Calculated properties

LiMgPdSn (space group F-43m) by DFT (LDA) → atomic volume 16 A^3/atom; vs expt.: volume = 16.54 Å³/atom (diffraction)
SrNiRuO6 (space group C2) by hybrid DFT (HSE06) → calculated band gap 1.4 eV
Ag2AuSbSe4 (space group I-4), antimony-121 Mössbauer spectra by r²SCAN+rVV10 → chemical isomer shift of antimony with respect to InSb -0.68 mm/s, Mössbauer quadrupole coupling of antimony -0.48 mm/s, antimony electric field gradient (Vzz) 1.10 ×10²¹ V/m², quadrupole asymmetry parameter for antimony 0.00
Ba14Rh3Au6 (space group Cm) by DFT (r2SCAN) → calculated band gap 0.0 eV